First-principles data

Formula & Space group & Case & Method & Result & experimental value \\
\hline
monoclinic Ba$_{2}$Zn(BO$_{3}$)$_{2}$ & C2/m & - & r2SCAN & bulk modulus 84 GPa & - \\
Dy4CrGa12 & Im-3m & - & r2SCAN & electrons per atom (filled shells, Ga 4p) 2.0; band centre from the Fermi level (filled shells, Ga 4p) -3.23 eV & - \\
trigonal K$_{3}$PaSn$_{2}$O$_{6}$ & P-3m1 & - & r2SCAN & energy above hull 0.0 meV/atom; cohesive energy 5.06 eV/atom; density 4.95 g/cm³; formation energy with spin-orbit coupling -2.356 eV/atom & - \\
monoclinic K$_{2}$Au$_{2}$ThSe$_{4}$ & C2/m & - & r2SCAN+rVV10 & energy above hull 62 meV/atom; cohesive energy 4.15 eV/atom; density 7.06 g/cm³; formation energy with spin-orbit coupling -1.187 eV/atom & - \\
rhombohedral Ta$_{2}$Nb$_{3}$Ge & R-3m & - & r2SCAN & resistivity from phonons at 300 K (in the basal plane) 65.77 μΩ cm; resistivity from phonons at 300 K (along c) 61.01 μΩ cm; electron-phonon coupling constant λ 0.901; electrons' mean free path at 300 K 2.055 nm & - \\
NaP2 & C2/m & at 600 K & r2SCAN & median free path (heat carriers) 2.6 nm; median speed (heat carriers) 2.7 km/s; median lifetime (heat carriers) 0.98 ps & - \\
SrCa4S5 & C2/m & at 600 K & r2SCAN & median free path (heat carriers) 16 nm; median speed (heat carriers) 3.1 km/s; median lifetime (heat carriers) 4.9 ps & - \\
Cs & Im-3m & - & r2SCAN & shear modulus 0.7 GPa; Young's modulus 1.8 GPa; Poisson ratio 0.34; density 1.79 g/cm³; hydrostatic bulk modulus 1.8 GPa; universal anisotropy index 3.0 & shear modulus 0.65 GPa (bcc, 298 K), Young's modulus 1.7 GPa (bcc, 298 K), Poisson's ratio 0.295 (bcc, 298 K), density 1.87 g/cm³ (given as relative density), bulk modulus 2.1 GPa (corrected to 0 K and for zero-point phonon effects) \\